compound & symmetry & system & method & remark & result & measured \\
\hline
SrCaGeS4 & P21/m & electrons & HSE06 + spin-orbit coupling & - & thermopower S with 1e+18 carriers/cm³ at 300 K -480 μV K⁻¹; thermopower S with 1e+19 carriers/cm³ at 300 K -286 μV K⁻¹; thermopower S with 1e+20 carriers/cm³ at 300 K -123 μV K⁻¹; thermopower S with 1e+21 carriers/cm³ at 300 K -64 μV K⁻¹ & - \\
rhombohedral F6 Li1 Nb1 & R$\bar{3}$, #148 & oxygen incorporated on the fluorine sublattice ($\mathrm{O_{F}}$), 4.17% O & PBE0@PBE & - & calculated highest occupied to lowest unoccupied eigenvalue gap 4.312 eV; cell spin magnetic moment 1 Bohr magnetons; largest local spin magnetic moment μ$_{spin}$ 0.515 Bohr magnetons & - \\
Na2(H2SeO3)(SeO4)·H2O & Cmc21 & - & DFT-r2SCAN & - & ΔE$_{f}$ -1.18 eV/atom & - \\
tetragonal Ba1 Te3 & P$\bar{4}$2$_{1}$m, #113 & - & r2SCAN+rVV10 & - & compression modulus 29 GPa & - \\
DyRhIn5 & P4/mmm & - & DFT-r2SCAN & - & distance between the nearest rhodium and indium atoms 2.74 Å; smallest indium–indium separation d$_{min}$ 2.96 Å; distance between the nearest dysprosium and indium atoms 3.22 Å & - \\
orthorhombic Hg4 K3 & Immm, #71 & - & DFT-r2SCAN & - & Fermi-level DOS projected onto Hg 5d orbitals (per eV per Hg atom) 0.005 & - \\
monoclinic Li2 O4 Si1 Zn1(021) & P2$_{1}$/c, #14 & terminated by 2 Li, with 2 O beneath, from the bulk band edges & DFT-r2SCAN & - & surface ionization energy 6.45 eV & - \\
orthorhombic Ag1 Ba1 S3 Y1 & Cmcm, #63 & p-type conduction & HSE06 + spin-orbit coupling & - & maximum power factor divided by relaxation time at 300 K with a Seebeck coefficient magnitude of at least 100 μV/K 7.7 ×10¹⁰ W/(m K² s) & - \\
tetragonal Al1 Ca2 Ge4 Zn3 & P$\bar{4}$m2, #115 & - & DFT-r2SCAN & - & average QTAIM atomic volume of Ca 14.7 Å³; average QTAIM atomic volume of Zn 16.6 Å³; average QTAIM atomic volume of Al 10.6 Å³; average QTAIM atomic volume of Ge 26.4 Å³ & - \\
CsRbYb2P2 & P4mm & - & r2SCAN+rVV10 & - & conduction-band effective mass 0.51 m₀ & - \\
rutile-type NiF$_{2}$ & - & - & PBEsol, at 300 K with vibrations, on the crystal relaxed again in that & - & mean atomic volume 11.0 Å3/atom & volume 11.11 Å³/atom (diffraction) \\
triclinic C$_{17}$H$_{11}$NdO$_{11}$ & P$\bar{1}$, #2 & - & DFT-HSE06 & 4f levels left out & calculated direct gap E$_{g}$^dir 4.07 eV & - \\
trigonal C2 Hf1 Nb3 Sn2 & P3m1, #156 & - & DFT-r2SCAN & - & average interband ε₂ between 800 and 2500 nm 35 & - \\
cubic Gd3 In1 O1 & Pm$\bar{3}$m, #221 & - & r2SCAN+rVV10 & - & ΔE$_{f}$ -1.58 eV/atom & - \\
monoclinic Fe1 Se3 Tl1 V1 & P2$_{1}$/m, #11 & - & DFT-r2SCAN & - & conduction-band effective mass 6.70 m₀ & - \\
Sr2YAgS4 & P2/m & - & DFT-r2SCAN & - & C$_{46}$ 5.6 GPa & - \\
monoclinic Hf1 N2 Nb4 Zr1 & P2$_{1}$/m, #11 & 2 + 2 superlattice & DFT-HSE06 & - & ΔE$_{f}$ -0.88 eV/atom & - \\
Mg(ClO2)2·6H2O & P42/nmc & - & r2SCAN+rVV10 & - & EFG V$_{zz}$ (Mg) -0.099 ×10²¹ V/m²; EFG asymmetry (Mg) 0.00; Mg quadrupolar coupling constant C$_{Q}$ (absolute value) 0.476 MHz; Mg NQR frequency ν$_{NQR}$ (highest line) 0.143 MHz; EFG V$_{zz}$ (Cl) -54.3 ×10²¹ V/m²; EFG asymmetry (Cl) 0.46 & - \\
cubic Ca1 Mg2 & Fd$\bar{3}$m, #227 & - & DFT-r2SCAN & - & colour parameter L* 92; a* value -3; CIELAB b* 19; chroma C* 19 & - \\
hexagonal Ca1 La1 Mg14 & P$\bar{6}$m2, #187 & - & DFT-r2SCAN & - & absorption cross section per particle volume (C$_{abs}$/V) for a small sphere immersed in water, 400 to 700 nm 13 μm²/μm³; absorption cross section per particle volume (C$_{abs}$/V) for a small sphere immersed in water, 700 to 1350 nm 2.0 μm²/μm³ & - \\
Au(111) on LaInO3(100) (orthorhombic perovskite structure) & - & - & r2SCAN+rVV10 with HSE06 band edges & - & n-SBH 2.01 eV & - \\
monoclinic C3 Hf2 Li1 S6 Ti4 & C2/m, #12 & - & DFT-r2SCAN & - & net spin moment 0.00 μB per atom & - \\
rhombohedral O3 Pb2 & R$\bar{3}$, #148 & - & HSE06 with spin-orbit coupling & - & minimum direct gap minus fundamental gap from HSE06 with spin-orbit coupling 0.43 eV; SOC-induced band gap narrowing (HSE06) 0.07 eV & - \\
orthorhombic Bi1 Gd1 S3 & Pnma, #62 & - & r2SCAN+rVV10 & the magnetic order is undecided & highest magnetic moment on any atom 6.98 Bohr magnetons; magnetisation μ$_{0M}$ 0.00 T; energy of the lowest non-ferromagnetic order relative to the ferromagnetic state 0.0 meV per magnetic atom & - \\
fluorite-type AuGa$_{2}$ & - & - & DFT-r2SCAN & - & dimensionless electron–phonon coupling (EPC) strength λ 0.57; percentage of the electron-phonon coupling constant λ from the three lowest branches 57 %; T$_{c}$ 1.1 K; anisotropic superconducting transition temperature 1.2 K; Tc (McMillan) 1.4 K; Allen–Dynes T$_{c}$ 1.4 K & electron–phonon coupling constant 0.442 (fluorite, single crystal, by McMillan's formula, from measured Tc, assuming mu* = 0.1), superconducting temperature 1.12 K (C1) \\
orthorhombic In3 Se1 & Cmmm, #65 & - & r2SCAN+rVV10 & - & absorption cross section per particle volume (C$_{abs}$/V) for a small sphere immersed in water, 400 to 700 nm 13 μm²/μm³; absorption cross section per particle volume (C$_{abs}$/V) for a small sphere immersed in water, 700 to 1350 nm 5.4 μm²/μm³ & - \\
tetragonal Cd1 Cu1 Mg1 Se4 Zn1 & I$\bar{4}$, #82 & - & DFT-PBEsol & - & ΔE$_{f}$ -0.57 eV/atom & - \\
tetragonal Ge1 Mn3 & I4mm, #107 & - & DFT-r2SCAN & - & shear modulus G 62 GPa & - \\
hexagonal Ca1 Pd5 & P6/mmm, #191 & - & DFT-r2SCAN & - & calculated VBM–CBM gap 0.00 eV & - \\
monoclinic Ag1 Al1 S1 Te1 & Cc, #9 & - & G₀W₀@r2SCAN (with r2SCAN's spin-orbit coupling added) & - & calculated E$_{g}$^dir (G0W0+SOC) 2.66 eV; calculated difference between the direct and fundamental band gaps (G0W0+SOC) 0.00 eV & - \\
AuIn4S3 & Pmmn & (010) surface, ending in half a plane of In over S and, on the other side, ending in half a plane of In over AuIn2S & r2SCAN+rVV10 & - & average surface energy of the two slab faces 0.48 J/m²; mean tensile surface stress averaged over in-plane directions 0.6 N/m & - \\
monoclinic Fe1 Mn1 O6 Y2 & P2$_{1}$/c, #14 & start: r²SCAN+U & G₀W₀@r2SCAN+U with spin-orbit coupling & - & bandgap from single-shot GW on top of r²SCAN+U with SOC 2.17 eV; spin splitting of the conduction band edge (G0W0 on r2SCAN+U with SOC) 0.00 eV & - \\